First-principles data

* Tb2Ir2Hg (Immm): DFT-r2SCAN volume 21.4 Å³/atom
* Ru2SiO6 (P42/mnm): DFT-r2SCAN volume 9.6 Å³/atom
* V3Co2Pt (P4/mmm): DFT-PBEsol volume 12.1 Å³/atom
* Sc5Pt2Sb (I4/mcm): DFT-r2SCAN volume 21.1 Å³/atom
* C10Cl8 (P2_1/c): PET-MAD-S 1.6+D3(BJ) (machine-learned potential) volume 18.3 Å³/atom; vs measured: volume 17.53 Å³/atom (100 K, diffraction)
* SnSO (P2_12_12): SCAN+rVV10 volume 18.6 Å³/atom
* CoNiAs2 (P-3m1): DFT-r2SCAN volume 13.8 Å³/atom
* α-AgGaO2: revPBE+D3 volume 12.1 Å³/atom; vs measured: AgGaO2 (Pna21): volume 13.59 Å³/atom (293 K, diffraction)
* CrVO4 (Imma): r²SCAN+U volume 10.1 Å³/atom; vs measured: CrVO4 (Cmcm): volume 11.38 Å³/atom (diffraction)
* Ti6GaSn (Pm-3): DFT-r2SCAN volume 17.5 Å³/atom
* Ta7W (Cmmm), -2% uniaxial strain along [100]: PET-MAD-S 1.6 (machine-learned potential) volume 17.7 Å³/atom
* Mg4CdZnO6 (Pm): DFT-HSE06 volume 15.3 Å³/atom
* SnS (P-1): r²SCAN+rVV10 volume 24.8 Å³/atom; vs measured: SnS (Pnma): volume 24.54 Å³/atom (diffraction)
* Ag2CuAl2 (R-3m): DFT-r2SCAN volume 15.4 Å³/atom
* Ca2Pd3Si (R-3m), -1% biaxial strain in the (11-20) plane: optB88-vdW volume 18.3 Å³/atom
* LaSc3Zn4 (P4/mmm): DFT-r2SCAN volume 20.5 Å³/atom
* TiSi3O8 (P2/m): PET-OMat-S (machine-learned potential) volume 8.7 Å³/atom
* SrCa3N2F2 (R-3m): DFT-HSE06 volume 16.5 Å³/atom
* NbCoGe (P6_3mc): optB86b-vdW volume 14.6 Å³/atom
* SrCaPd2CuGe3 (P1), +1% uniaxial strain along [001]: DFT-HSE06 volume 20.5 Å³/atom
* FeMoO4F (C2/c): r²SCAN+U volume 14.4 Å³/atom
* Cd2Fe(PO4)2 (P-1): r²SCAN+U volume 13.0 Å³/atom
* Sc4Te3I2 (P-3m1): vdW-DF-cx volume 27.5 Å³/atom
* FeSn5 (I4/mcm): PET-OMat-S (machine-learned potential) volume 24.5 Å³/atom